At the DFT-r2SCAN level, C12H30I4N2 [C2/m] (pressure: 1.5 GPa) (remark: doubtful: two programs disagree under PBEsol) shows a length of lattice vector b of 7.478 Å. Experimentally, C12H30I4N2 (C2/m) has a = 25.963, b = 7.559, c = 5.826 Å (single crystal, 295 K, single-crystal X-ray diffraction, on the paper's own axes).